AsHgSbSr₂ [Cmc2₁, no. 36], +0.5% biaxial strain in the (001) plane by DFT-PBEsol -> cell volume per atom 30 A^3/atom
Al₄RuY [Pmma, no. 51] by DFT-r2SCAN -> cell volume per atom 18 A^3/atom
F₁₈Fe₄Mn₃ [I-43m, no. 217] by r2SCAN+U+rVV10 -> cell volume per atom 11 A^3/atom
SnSi3 [Cmmm] by DFT-r2SCAN -> cell volume per atom 23 A^3/atom
Ag₆O₇Si₂ [C2/m, no. 12] by MACE-MPA-0 (machine-learned potential) -> cell volume per atom 15 A^3/atom; vs lab value: volume = 14.11 Å³/atom (diffraction)
ScZn2SbO6 [R3] by DFT-r2SCAN -> cell volume per atom 11 A^3/atom
B₂CCu₂La [I4/mmm, no. 139] by DFT-r2SCAN -> cell volume per atom 13 A^3/atom
FeHfV [Imma, no. 74] by DFT-r2SCAN -> cell volume per atom 15 A^3/atom
Al₃As₃Be₂Te₂ [Imm2, no. 44] by DFT-r2SCAN -> cell volume per atom 23 A^3/atom
Bi₂SeSr₄ [I-42d, no. 122] by r2SCAN+rVV10 -> cell volume per atom 35 A^3/atom
Y2Ge2O7 [C2/m] by CHGNet 0.3.0+D3(BJ) (machine-learned potential) -> cell volume per atom 14 A^3/atom; vs lab value: Y2Ge2O7 (P41212): volume = 13.02 Å³/atom (diffraction)
K₂O₇PuTa₂ [I4/mmm, no. 139] by r2SCAN+U -> cell volume per atom 14 A^3/atom
AgCuRb₂Se₄Zn₂ [C2/m, no. 12], -2.4% uniaxial strain along [100] by DFT-PBEsol -> cell volume per atom 26 A^3/atom
Rh₄SnZn₃ [P4/mmm, no. 123] by DFT-r2SCAN -> cell volume per atom 14 A^3/atom
Mo₂O₁₁V₂ [Imm2, no. 44] by r2SCAN+rVV10 -> cell volume per atom 12 A^3/atom
CuGaSTe [I2₁2₁2₁, no. 24] by r2SCAN+rVV10 -> cell volume per atom 22 A^3/atom
C₂₄H₂₆N₄O₆S₂ [P-1, no. 2] by r2SCAN+rVV10 -> cell volume per atom 9 A^3/atom
Mg₂NbNi₉ [P4/mmm, no. 123] by DFT-r2SCAN -> cell volume per atom 12 A^3/atom
Cs₃KSe₂ [P-4m2, no. 115] by vdW-DF -> cell volume per atom 48 A^3/atom
Cu₄GeHg₂S₄Se₄Si [P1, no. 1], -1.6% biaxial strain in the (010) plane by DFT-PBEsol -> cell volume per atom 20 A^3/atom
AsKO₈V₂ [C2/m, no. 12] by DFT-r2SCAN -> cell volume per atom 15 A^3/atom
IrLaSi [P2₁3, no. 198] by DFT-r2SCAN -> cell volume per atom 22 A^3/atom; vs lab value: volume = 21.47 Å³/atom (diffraction)
EuIrNSi [P4/nmm, no. 129] by DFT-r2SCAN -> cell volume per atom 16 A^3/atom
La4MgAl2 [R-3m] by DFT-r2SCAN -> cell volume per atom 31 A^3/atom